Computed values

| Crystal | Symmetry | System | Functional | Result | expt. |
|---|---|---|---|---|---|
| La-Pd-In compound LaPd2In | #225 | - | r2SCAN meta-GGA | V/N 21.3 Å³ per atom | LaPd2In (P63/mmc): volume = 21.84 Å³/atom (293 K, diffraction) |
| GeSiS4 | #82 | +1.5% uniaxial strain parallel to [001] | PBE+D3 | computed band-gap energy 2.17 eV | - |
| brookite TiO2 | - | - | an optimally tuned hybrid (PBE-based) | excess of the minimum direct energy gap over Eg as predicted by the optimally tuned hybrid 0.00 eV; tuned short-range exact-exchange admixture 21.2 %; spread of the Wannier function used for tuning 1.10 Å² | - |
| α-B | #166 | - | DFT (PBEsol) | computed band-gap energy 1.33 eV | B (phase not stated): band gap = 1.5 eV (0 K) |
| C | #227 | under 8 GPa | GLLB-SC | computed minimum direct energy gap 7.089 eV | C (diamond, Fd-3m) at ambient pressure: smallest direct gap = 7.5 eV (approximate) |
| RbCu4Se3 (rubidium copper selenide) | #63 | - | r2SCAN+rVV10 | magnetic moment per atom 0.00 μ_B/atom | - |
| ScAlN2 (scandium aluminum nitride) | #115 | (001) biaxial strain, ε = +2% | PBEsol on HSE06 bands with spin–orbit coupling | directionally averaged electron mobility at 300 K 289.9 cm² V⁻¹ s⁻¹; average electron mobility in the strained plane at 300 K 303.2 cm² V⁻¹ s⁻¹; electron drift mobility at 300 K, perpendicular to the strain plane 263.4 cm² V⁻¹ s⁻¹; hole mobility μh at 300 K (averaged over directions) 39.67 cm² V⁻¹ s⁻¹; hole mobility at 300 K averaged over directions in the strained plane 23.37 cm² V⁻¹ s⁻¹; hole mobility perpendicular to the strained plane at 300 K 72.27 cm² V⁻¹ s⁻¹ | - |
| GaGeVO6 | #5 | - | r2SCAN, static, by perturbation theory | static powder d_eff 2.67 pm/V; largest zero-frequency second-harmonic coefficient d for co-polarized fields 4.37 pm/V | - |
| CaAlSi | Pnma | - | r2SCAN meta-GGA | crystal density 2.42 g cm⁻³; energy above the convex hull of competing phases 48 meV per atom; E_coh per atom 3.84 eV per atom; DOS(EF) 0.27 per eV per atom | - |
| GeTaN3 | #9 | temperature: 300, grain: 50 | Boltzmann equation in r2SCAN | average κL at 300 K (BTE, r2SCAN) 5.19 W/(m·K); lattice thermal conductivity κL at 300 K with 50 nm grains (r2SCAN) 3.4 W/(m·K) | - |
| W-Mo compound WMo2 | #139 | - | PBEsol+SOC | density of states within about 0.2 eV of the Fermi energy 0.558 states/eV per atom; average electron speed at the Fermi level 7.161 10⁵ m/s | - |
| YHf2B6 | R-3m | - | PET-OMAD-S (machine-learned potential) | polycrystalline shear modulus in the Voigt-Reuss-Hill approximation 192.2 GPa; VRH Young's modulus 440.9 GPa; maximum zone-centre phonon frequency ω_max of the modelled cell 753.2 cm^-1; ΔE_mix vs. P6/mmm YB2 and P6/mmm HfB2 7.651 meV per atom; polycrystalline Poisson's ratio ν (Hill average) 0.147; longitudinal sound velocity vl (polycrystalline) 7.151 km/s | - |